Computed values

[DFT (r2SCAN)] Ga3MnLa3 (C2/m, No. 12): energy above hull = 19 meV/atom, cohesive energy = 3.94 eV/atom, states at Fermi level = 0.66 per eV per atom, unenhanced Sommerfeld coefficient = 10.85 mJ/(mol K²), density = 6.25 g/cm³
[DFT (r2SCAN)] Cu2Pd5La5 (C2/m, No. 12): energy above hull = 41 meV/atom, cohesive energy = 4.67 eV/atom, states at Fermi level = 0.61 per eV per atom, unenhanced Sommerfeld coefficient = 17.4 mJ/(mol K²), density = 7.97 g/cm³
[DFT (r2SCAN)] Al12Y17 (I-43m, No. 217): energy above hull = 98 meV/atom, cohesive energy = 4.21 eV/atom, states at Fermi level = 0.52 per eV per atom, unenhanced Sommerfeld coefficient = 36.0 mJ/(mol K²), density = 4.30 g/cm³
[r²SCAN+U] Mn6O5F7 (P1, No. 1): energy above hull = 43 meV/atom, states at Fermi level = 0.09 per eV per atom, unenhanced Sommerfeld coefficient = 3.8 mJ/(mol K²), density = 4.48 g/cm³
[DFT (r2SCAN)] Al8Zn3Ir2 (Cmmm, No. 65): energy above hull = 61 meV/atom, cohesive energy = 4.05 eV/atom, states at Fermi level = 0.33 per eV per atom, unenhanced Sommerfeld coefficient = 10.0 mJ/(mol K²), density = 6.16 g/cm³, formation energy with spin-orbit coupling = -0.395 eV/atom
[DFT (r2SCAN)] NiY4Sb (P2_1/m, No. 11): energy above hull = 69 meV/atom, cohesive energy = 4.51 eV/atom, states at Fermi level = 0.60 per eV per atom, unenhanced Sommerfeld coefficient = 8.46 mJ/(mol K²), density = 5.50 g/cm³, formation energy with spin-orbit coupling = -0.565 eV/atom
[DFT (r2SCAN)] SrPt (Pnma): energy above hull = 41 meV/atom, cohesive energy = 4.60 eV/atom, states at Fermi level = 0.08 per eV per atom, unenhanced Sommerfeld coefficient = 0.36 mJ/(mol K²), density = 8.88 g/cm³, formation energy with spin-orbit coupling = -0.802 eV/atom
[DFT (r2SCAN)] Zn5IrNi4 (P4/mmm, No. 123): energy above hull = 14 meV/atom, cohesive energy = 3.55 eV/atom, states at Fermi level = 0.41 per eV per atom, unenhanced Sommerfeld coefficient = 9.6 mJ/(mol K²), density = 10.45 g/cm³, formation energy with spin-orbit coupling = -0.239 eV/atom
[DFT (r2SCAN)] Hf2TiFe3 (P4/mmm): energy above hull = 74 meV/atom, cohesive energy = 5.36 eV/atom, states at Fermi level = 0.31 per eV per atom, unenhanced Sommerfeld coefficient = 4.44 mJ/(mol K²), density = 10.91 g/cm³, formation energy with spin-orbit coupling = -0.140 eV/atom
[DFT (r2SCAN)] Sn3Ir2RhSc3 (P-62m, No. 189): energy above hull = 0.0 meV/atom, cohesive energy = 5.52 eV/atom, states at Fermi level = 0.44 per eV per atom, unenhanced Sommerfeld coefficient = 9.27 mJ/(mol K²), density = 9.68 g/cm³, formation energy with spin-orbit coupling = -0.891 eV/atom
[DFT (r2SCAN)] Al4PdNiY2 (Amm2, No. 38): energy above hull = 9 meV/atom, cohesive energy = 4.67 eV/atom, states at Fermi level = 0.38 per eV per atom, unenhanced Sommerfeld coefficient = 7.20 mJ/(mol K²), density = 5.07 g/cm³
[DFT (r2SCAN)] PaIn2Ba3O9 (P-3m1, No. 164): energy above hull = 44 meV/atom, cohesive energy = 5.62 eV/atom, states at Fermi level = 0.33 per eV per atom, unenhanced Sommerfeld coefficient = 11.9 mJ/(mol K²), density = 7.16 g/cm³, formation energy with spin-orbit coupling = -2.777 eV/atom
[DFT (r2SCAN)] AlRuSc2 (Fm-3m, No. 225): energy above hull = 64 meV/atom, cohesive energy = 5.04 eV/atom, states at Fermi level = 0.54 per eV per atom, unenhanced Sommerfeld coefficient = 5.04 mJ/(mol K²), density = 5.11 g/cm³
[DFT (r2SCAN)] CrTi2Ge2 (P4/mbm, No. 127): energy above hull = 58 meV/atom, cohesive energy = 4.60 eV/atom, states at Fermi level = 0.67 per eV per atom, unenhanced Sommerfeld coefficient = 7.90 mJ/(mol K²), density = 6.26 g/cm³
[DFT (r2SCAN)] PdLa2Si (P2_1/m, No. 11): energy above hull = 44 meV/atom, cohesive energy = 4.95 eV/atom, states at Fermi level = 0.58 per eV per atom, unenhanced Sommerfeld coefficient = 5.48 mJ/(mol K²), density = 6.47 g/cm³
[DFT (r2SCAN)] AlZn2Mg2 (P4/mbm, No. 127): energy above hull = 62 meV/atom, cohesive energy = 2.04 eV/atom, states at Fermi level = 0.34 per eV per atom, unenhanced Sommerfeld coefficient = 4.00 mJ/(mol K²), density = 3.79 g/cm³
[DFT (r2SCAN)] Sc3Zr2 (R-3m): energy above hull = 78 meV/atom, cohesive energy = 4.62 eV/atom, states at Fermi level = 1.33 per eV per atom, unenhanced Sommerfeld coefficient = 15.70 mJ/(mol K²), density = 4.37 g/cm³
[DFT (r2SCAN)] SrCaZn2In2 (P-3m1): energy above hull = 9 meV/atom, cohesive energy = 2.40 eV/atom, states at Fermi level = 0.29 per eV per atom, unenhanced Sommerfeld coefficient = 4.08 mJ/(mol K²), density = 5.29 g/cm³
[r²SCAN+rVV10] Ce2RbS6 (Immm, No. 71): energy above hull = 0.0 meV/atom, cohesive energy = 4.83 eV/atom, states at Fermi level = 0.52 per eV per atom, unenhanced Sommerfeld coefficient = 11.07 mJ/(mol K²), density = 3.97 g/cm³
[DFT (r2SCAN)] Pb3Zr5 (P6_3/mcm, No. 193): energy above hull = 0.0 meV/atom, cohesive energy = 4.99 eV/atom, states at Fermi level = 0.55 per eV per atom, unenhanced Sommerfeld coefficient = 10.40 mJ/(mol K²), density = 9.47 g/cm³, formation energy with spin-orbit coupling = -0.390 eV/atom [lab value: formation enthalpy = -404 kJ/mol (by direct synthesis calorimetry)]
[DFT (r2SCAN)] Ir5MnSc6 (Cmmm, No. 65): energy above hull = 15 meV/atom, cohesive energy = 6.21 eV/atom, states at Fermi level = 0.30 per eV per atom, unenhanced Sommerfeld coefficient = 8.5 mJ/(mol K²), density = 10.49 g/cm³, formation energy with spin-orbit coupling = -0.938 eV/atom
[DFT (r2SCAN)] Fe7RhN2 (Fm-3m): energy above hull = 36 meV/atom, cohesive energy = 4.86 eV/atom, states at Fermi level = 0.56 per eV per atom, unenhanced Sommerfeld coefficient = 13.2 mJ/(mol K²), density = 7.82 g/cm³
[DFT (r2SCAN)] Sc5CaSe6 (C2/m, No. 12): energy above hull = 51 meV/atom, cohesive energy = 4.98 eV/atom, states at Fermi level = 0.50 per eV per atom, unenhanced Sommerfeld coefficient = 14.3 mJ/(mol K²), density = 4.84 g/cm³
[DFT (r2SCAN)] Cu4SiP10 (R3m): energy above hull = 66 meV/atom, cohesive energy = 3.73 eV/atom, states at Fermi level = 0.04 per eV per atom, unenhanced Sommerfeld coefficient = 1.3 mJ/(mol K²), density = 3.94 g/cm³